{"formula": "Cu2GaAlO4", "sg": "P-3m1", "case": "electrons", "xc": "r2SCAN with spin–orbit coupling", "S at carrier concentration 1e+18 cm⁻³ and T = 300 K [μV K⁻¹]": -425, "S at carrier concentration 1e+19 cm⁻³ and T = 300 K [μV K⁻¹]": -233, "S at carrier concentration 1e+20 cm⁻³ and T = 300 K [μV K⁻¹]": -80}
{"formula": "ZnS(110) (F-43m) on top of Ba2ZnN2(001) (I4/mmm)", "xc": "r2SCAN+rVV10 with HSE06 band edges", "Ev(ZnS) - Ev(Ba2ZnN2) [eV]": -3.06, "Ec(ZnS) - Ec(Ba2ZnN2) [eV]": -0.84}
{"formula": "triclinic ScKHBP2O9", "sg": "P-1", "xc": "r²SCAN", "hole mass 3° off the a-axis [mₑ]": 5.2, "hole effective mass at 13° from [01−1] [mₑ]": 7.3, "hole effective mass at 14° from [011] [mₑ]": 26}
{"formula": "tetragonal InCo2Sc3", "sg": "P4/mmm", "xc": "r²SCAN", "real part ε1 of the complex permittivity for 633 nm light": 9.0, "absorptive part ε2 of the complex permittivity for 633 nm light": 17}
{"formula": "tetragonal InLa2SrN", "sg": "P4/mmm", "xc": "r2SCAN+rVV10", "lightness in the CIE L*a*b* color space": 75, "a* coordinate in CIELAB color space": 1, "b* value": 4, "C* value in CIELAB color space": 4}
{"formula": "monoclinic PdNiTi2Ge2", "sg": "Pm", "xc": "r²SCAN", "mean Bader atomic volume of titanium [Å3]": 10.5, "mean Bader atomic volume of nickel [Å3]": 15.5, "mean Bader atomic volume of palladium [Å3]": 20.6, "mean Bader atomic volume of germanium [Å3]": 19.6}
{"formula": "TiP", "sg": "P63/mmc", "xc": "PBEsol", "modulus of elasticity in shear [GPa]": 99, "elastic modulus (E) [GPa]": 243}
{"formula": "orthorhombic GaAg6Mg5", "sg": "Immm", "xc": "MS0", "electronic density of states near the Fermi level (within about 0.4 eV) [states/eV per atom]": 0.258}
{"formula": "hexagonal Pt3Ca2Si", "sg": "P63/mmc", "xc": "r²SCAN", "closest Pt–Si contact distance [Å]": 2.58, "closest Ca–Pt contact distance [Å]": 3.00}
{"formula": "monoclinic C6H4F2 (difluorobenzene)", "sg": "P21/c", "xc": "r2SCAN+rVV10", "electron effective mass mn* (density of states) [mₑ]": 7.8, "conduction band effective density of states Nc at 300 K [cm⁻³]": 5.5e+20, "E_CB2 − E_CB1 [eV]": 0.00, "effective mass of a hole (m*h) [mₑ]": 6.1, "valence-band density-of-states effective mass [mₑ]": 13, "effective density of states at the valence band edge at 300 K [cm⁻³]": 1.2e+21}
{"formula": "tetragonal ZnCs2F4", "sg": "I4/mmm", "xc": "r²SCAN", "energy above the convex hull [meV atom⁻¹]": 0.0, "E_coh [eV atom⁻¹]": 3.75, "density [g/cm^3]": 5.12}
{"formula": "monoclinic WMnYRbO6", "sg": "P21", "xc": "r2SCAN+U", "modulus of elasticity in shear [GPa]": 36, "elastic modulus (E) [GPa]": 92}
{"formula": "a-HfO2/CrSc interface", "xc": "r2SCAN with HSE06 band edges", "remark": "a learned potential made the glass; doubtful", "barrier height ΦBp [eV]": 4.57}
{"formula": "rhombohedral MgSbF6", "sg": "R-3", "xc": "r²SCAN", "energy above the convex hull [meV atom⁻¹]": 132, "E_coh [eV atom⁻¹]": 4.05, "density [g/cm^3]": 3.89, "energy of formation including the spin-orbit interaction [eV atom⁻¹]": -2.853}
{"formula": "Li2AgScBr6", "sg": "R3", "xc": "r2SCAN+rVV10", "energy offset between the first and second valence bands [eV]": 0.00}
{"formula": "orthorhombic Ni3Cu3V2", "sg": "Pmmm", "case": "ε = +3.6% along [010], all other strain components zero", "xc": "PBEsol", "electronic density of states near the Fermi level (within about 0.2 eV) [states/eV per atom]": 1.303, "spin polarization near EF [%]": 79.53, "maximum atom-resolved spin moment [μB]": 1.629, "uniaxial tensile stress (negative in compression) [GPa]": 7.464}
{"formula": "antiperovskite Mn3ZnN", "sg": "Pm-3m", "xc": "r²SCAN", "plasma energy [eV]": 1.95, "Fermi velocity vF (rms) [×10⁵ m/s]": 2.18, "product of resistivity and mean free path [×10⁻¹⁶ Ω m²]": 29.9}
{"formula": "monoclinic magnesium tungsten oxide", "case": "vacant W site", "xc": "r2SCAN with HSE06 band edges", "remark": "further charges may be stable", "transition level (6-/3-) above Ev [eV]": 3.92, "transition level (6-/3-) below Ec [eV]": 0.93}
{"formula": "tetragonal Ga4Ir5Sc", "sg": "P4/mmm", "xc": "r²SCAN", "reflectance at 450 nm [%]": 44, "reflectance at 550 nm [%]": 44, "reflectance at 633 nm [%]": 47, "reflectance at 650 nm [%]": 47}
{"formula": "Ag3CrF7", "sg": "Cmmm", "xc": "r2SCAN+U", "atomic volume [A^3/atom]": 14.0}
{"formula": "hexagonal Zn6Ba2Si3", "sg": "P-62m", "xc": "r²SCAN", "occupation n_5p per Ba atom": 6.0, "DOS-weighted average of E − EF over occupied Ba 5p states [eV]": -13.50, "occupation n_3d per Zn atom": 10, "DOS-weighted average of E − EF over occupied Zn 3d states [eV]": -7.53, "occupation n_3p per Si atom": 4.1, "DOS-weighted average of E − EF over occupied Si 3p states [eV]": -2.61}
{"formula": "Co2VGa", "sg": "Fm-3m", "xc": "r²SCAN", "ΔEf [eV atom⁻¹]": -0.32, "measured": "formation enthalpy = -113.6 kJ/mol (powder, 298 K, high-temperature direct synthesis calorimetry)"}
{"formula": "hexagonal SrHfO3 (strontium hafnate)", "sg": "P63/mmc", "xc": "SevenNet-0 (machine-learned potential)", "atomic volume [A^3/atom]": 14.8}
{"formula": "monoclinic Dy3LaS6", "sg": "P21/m", "case": "600 K", "xc": "r²SCAN", "lattice thermal conductivity (kL) [W/(m K)]": 1.7, "isotopically pure lattice thermal conductivity [W/(m K)]": 1.7, "κ_lat (grain size 100 nm) [W/(m K)]": 1.4, "phonon thermal diffusivity [mm²/s]": 1.0, "heat capacity at constant volume (Cv) [MJ/(m³ K)]": 1.69, "heat-capacity-weighted anharmonic linewidth-to-frequency ratio in percent": 3.9}
{"formula": "tetragonal Au2BaS2", "sg": "I41/amd", "xc": "r²SCAN", "remark": "with most of the surface rearranged", "crystal elongation from the Wulff construction": 1, "equilibrium morphology flatness": 1.32, "proportion of the equilibrium particle surface occupied by the dominant facet type [%]": 58, "weighted surface energy of the Wulff shape [J m-2]": 0.46, "nanoparticle formation energy (size 5 nm) [eV atom⁻¹]": -0.995, "equilibrium crystal shape (ECS) sphericity Ψ": 0.90}
{"formula": "tetragonal Sn2Hf2Sc2C", "sg": "I4/mmm", "xc": "r²SCAN", "zz component of the Sc electric-field-gradient tensor in its principal axis system [×10²¹ V/m²]": -4.96, "EFG asymmetry (Sc)": 0.00, "unsigned quadrupole coupling constant (QCC) of Sc [MHz]": 26.4, "highest-frequency Sc NQR line [MHz]": 5.65, "zz component of the Hf electric-field-gradient tensor in its principal axis system [×10²¹ V/m²]": -60.2, "EFG asymmetry (Hf)": 0.04}
{"formula": "La2O2Se(0001) (P-3m1)/Bi2Se3(0001) (R-3m) junction", "xc": "r2SCAN+rVV10", "work of separation (WoS) [J m-2]": 0.44, "shortest interatomic distance across the interface [Å]": 3.38, "interface dipole potential [eV]": -0.18}
{"formula": "cubic ordered Hf0.5Zr0.5Co", "sg": "Fm-3m", "xc": "r²SCAN", "remark": "metallic, and in good metals electrons carry most of the heat", "Pugh's ratio B/G": 1.87, "longitudinal wave speed cL [km/s]": 4.95, "vt [km/s]": 2.76, "average acoustic velocity [km/s]": 3.08, "Debye temperature TD [K]": 362, "κ_min [W/(m K)]": 0.91}
{"formula": "monoclinic NiMn2P3O12", "sg": "C2", "xc": "r2SCAN+U", "mean Bader charge on nickel atoms [e]": 1.46, "mean Bader charge on manganese atoms [e]": 2.07, "mean Bader charge on phosphorus atoms [e]": 3.90, "mean Bader charge on oxygen atoms [e]": -1.44}
{"formula": "4H-zinc sulphide", "sg": "P63mc", "xc": "HSE06", "calculated largest spacing between adjacent energy levels near the Fermi level [eV]": 3.343, "calculated HOMO-LUMO gap [eV]": 3.343, "measured": "band gap = 3.85 eV (4H)"}
{"formula": "triclinic C12H22O4Pb (lead(II) hexanoate)", "sg": "P-1", "xc": "r2SCAN+rVV10", "elastic stiffness C11 [GPa]": 16.3, "elastic stiffness C12 [GPa]": 9.7, "elastic stiffness C13 [GPa]": 8.4, "elastic stiffness C22 [GPa]": 26.6, "elastic stiffness C23 [GPa]": 5.9, "elastic stiffness C33 [GPa]": 41.5}
{"formula": "TbB3O6", "sg": "Pbcn", "xc": "r²SCAN", "first moment of the normalized terbium partial phonon density of states [cm-1]": 132, "first moment of the normalized boron partial phonon density of states [cm-1]": 888, "first moment of the normalized oxygen partial phonon density of states [cm-1]": 550}